DFT results

Q: What does GGA-PBEsol give for Co4Pd3 in C2/m (spins ferromagnetic)?
A: The magnetic moment is 1.1 μB per atom.

Q: What does OFR2 give for Cu4PtCo3 in P2/m (+1.6% biaxial strain parallel to (001))?
A: The magnetic moment is 0.7 μB per atom.

Q: What does SCAN give for IrSi3 in P63mc?
A: The magnetic moment is 0.0 μB per atom.

When CeRuPO (P4/nmm) is measured, the saturation moment per atom is 0.3 μB (tetragonal ZrCuSiAs type, single crystal, in a saturating field, in the basal plane, magnetization).
Task: estimate the r²SCAN result for CeRuPO in P4/nmm.
Answer: magnetic moment 0.2 μB per atom

Task: estimate the r2SCAN0 result for alpha-BaHfP2O8.
Answer: magnetic moment 0.0 μB per atom

Q: What does r²SCAN give for Sc3CoPd2 in P4/mmm?
A: The magnetic moment is 0.2 μB per atom.

Task: estimate the GGA-PBEsol result for a (001) film of Mo (≈8 Å thick, Mo → Fe substitution at the outermost Mo sites).
Answer: magnetic moment 0.3 μB per atom

Task: estimate the r2SCAN+rVV10 result for Ge8Te7Se in R3m.
Answer: magnetic moment 0.0 μB per atom